DFT results

compound, symmetry, case, method, remark, result, expt.
CoAl (100)/MgO (100) interface, -, -, r2SCAN+rVV10, -, shortest distance across 2.02 Å; interface dipole 2.42 eV, -
NiPd5GeSi2, "Amm2, no. 38", -, MACE-MPA-0 (machine-learned potential), -, bulk modulus 158 GPa, -
ordered CuIn0.5Al0.5Se0.5S1.5, "P1, no. 1", -, r²SCAN, signs depend on the cell's orientation, Pockels coefficient (r23) 1.59 pm/V; Pockels coefficient (r42) 1.51 pm/V; Pockels coefficient (r41) -1.27 pm/V; Pockels coefficient (r52) -1.25 pm/V; Pockels coefficient (r63) -1.22 pm/V; Pockels coefficient (r22) 0.93 pm/V, -
KLaGeS4, "P21, no. 4", -, r2SCAN+rVV10, -, highest phonon frequency 441 cm-1; highest longitudinal phonon frequency at gamma 441 cm-1; mean phonon frequency 189 cm-1; Debye temperature of the mean phonon frequency 363 K; widest phonon gap 85 cm-1; zero point energy 35.2 meV/atom, -
CsRbFe2Cl8, C2/m, -, r2SCAN+U+rVV10, -, hole mass (at 9° from the normal to the bc plane) 2.1 m_e; hole mass (along b) 4.2 m_e; hole mass (at 9° from c) 7.4 m_e, -
amorphous Ge0.48Se0.32Te0.2, -, -, r2SCAN+rVV10, a learned potential made the glass; its conductivities tend to be high, Cahill-Pohl minimum thermal conductivity at 300 K 0.33 W/(m K); Cahill-Pohl minimum thermal conductivity at high temperature 0.34 W/(m K); longitudinal speed of sound 2.68 km/s; transverse speed of sound 1.49 km/s, -
Gd4O5, "C2, no. 5", -, r²SCAN, -, largest atomic moment 7.02 μB; magnetisation 2.24 T; size of the spin polarisation at Fermi level 57 %; lead of parallel spins over the best other order 4 meV per magnetic atom, -
Mg5Pt4Cu, "P4/mmm, no. 123", -, r²SCAN, -, formation energy -0.74 eV/atom, -
(11-20) Ca3SeC3 surface, "P-6m2, no. 187", 10.1 Å thick film, HSE, -, mean distance to the nearest neighbour 2.054 Å; distance between the film's outermost nuclei 8.546 Å; shortest distance between two atoms 1.322 Å, -
NbRu3Ga2, P4/mmm, -, r²SCAN, -, states at the Fermi level 0.31 per eV per atom, -
Li2AlO(BO3), P21/c, -, r²SCAN, -, highest polar longitudinal frequency 1473 cm-1, -
Na2CoU2(C2O4)6·4H2O, P-1, -, r2SCAN+U, -, energy above hull 46 meV/atom; density 3.35 g/cm³, -
CoMnTeO6, "P42nm, no. 102", -, r2SCAN+U, -, hole mass (in the ab plane) 2.5 m_e; hole mass (along c) 3.8 m_e, -
TiNbTe4, "P2/m, no. 10", -, r2SCAN+rVV10, -, quadrupole coupling size (Nb) 56.3 MHz; highest NQR line (Nb) 9.37 MHz, -
YCrMoN4, P21/m, -, r²SCAN, -, largest atomic moment 2.30 μB; magnetisation 0.00 T; lead of parallel spins over the best other order -13 meV per magnetic atom, -
(11-20) Sc4Ni3Ga surface, "R-3m, no. 166", -, r²SCAN, -, adsorption energy of whole NH3 in r2SCAN -1.03 eV, -
AgZnInTe3, Cm, -, HSE, -, calculated band gap 1.02 eV, -
ScCu3, "R-3m, no. 166", -, r²SCAN, -, interband ε2 (3 eV) 11; interband ε2 (5 eV) 5.9, -
TaNb6, "I4/mmm, no. 139", -, r²SCAN, -, elastic constant (C11) 255 GPa; elastic constant (C12) 143 GPa; elastic constant (C13) 140 GPa; elastic constant (C33) 259 GPa; elastic constant (C44) 14.1 GPa; elastic constant (C66) 21.1 GPa, -
K2ZrAs2O6, "P-3m1, no. 164", -, r²SCAN, -, r2SCAN gap without the coupling 3.90 eV, -
sodium dihydrogen phosphide, "C2/c, no. 15", -, r²SCAN, -, electron density of states mass 0.85 m_e; effective density of conduction states at 300 K 2e+19 per cm³; distance to the next conduction band 0.27 eV; hole mass 1.0 m_e; hole density of states mass 2.1 m_e; effective density of valence states at 300 K 7.4e+19 per cm³, -
"cubic iron(II,III) oxide", -, uniaxial [001] strain of -1.5%, r²SCAN, without LO-TO splitting, highest zone-center phonon frequency 622 cm-1, "unstrained Fe3O4 (magnetite (inverse spinel), Fd-3m): highest zone-centre phonon 667 cm⁻¹ (micro-Raman)"
TiGeO4, "Cmmm, no. 65", 300 K, r²SCAN, -, lattice thermal conductivity 19 W/(m K); isotopically pure lattice thermal conductivity 19 W/(m K); lattice thermal conductivity in 100 nm grains 13 W/(m K); lattice thermal diffusivity 6.3 mm²/s; isochoric heat capacity 2.99 MJ/(m³ K); heat capacity weighted anharmonic linewidth percent of frequency 2.3, -
Ga4BSb5, "R3m, no. 160", -, r²SCAN, -, volume 26.7 Å³/atom, -
ordered ZnSe0.75S0.25, "P-43m, no. 215", -, r²SCAN, -, Frohlich mass (hole) 0.67 m_e; Frohlich mass (electron) 0.14 m_e, -
ordered Ga0.75In0.25As0.25Sb0.5P0.25, "Pm, no. 6", -, PET-OMAD-S (machine-learned potential), -, bulk modulus 55 GPa, -
zinc-blende cadmium selenide, -, -, PET-OMat-S (machine-learned potential), without LO-TO splitting, highest zone-center phonon frequency 155 cm-1, "zone-centre TO phonon 169 cm⁻¹ (zincblende, 300 K)"
RbI2Br4, Fddd, -, r2SCAN+rVV10, -, nearest neighbours (I–Br) 2.67 Å; nearest neighbours (Rb–Br) 3.50 Å, -
Ga6Al2P7Sb, P1, "neutral P vacancy (site 5 of 7), 32-atom cell", DFT-LDA, doubtful, net spin moment of the cell 0.411 μB; largest spin moment on one atom 0.138 μB, -
Cd5SeTe4, I-4m2, -, r²SCAN, -, lowest optical phonon at the zone centre (negative if imaginary) 29.83 cm⁻¹; mean lattice thermal conductivity at 300 K 4.181 W/(m K); lattice thermal conductivity across the c axis at 300 K 4.457 W/(m K); mean lattice thermal conductivity at 300 K with a single isotope of each element 4.226 W/(m K), -
Hf2ON2, "P1, no. 1", -, r²SCAN, -, elastic constant (C11) 378 GPa; elastic constant (C12) 151 GPa; elastic constant (C13) 151 GPa; elastic constant (C22) 374 GPa; elastic constant (C23) 154 GPa; elastic constant (C33) 372 GPa, -
BaGaAs, "Cm, no. 8", -, r2SCAN+rVV10 shifted to the HSE06 gap, -, refractive index at long wavelengths 3.91; electronic permittivity 15.3; refractive index at 589 nm 4.27; birefringence at long wavelengths 1.317; birefringence at 589 nm 1.511; onset of direct absorption at 1 per μm 1.16 eV, -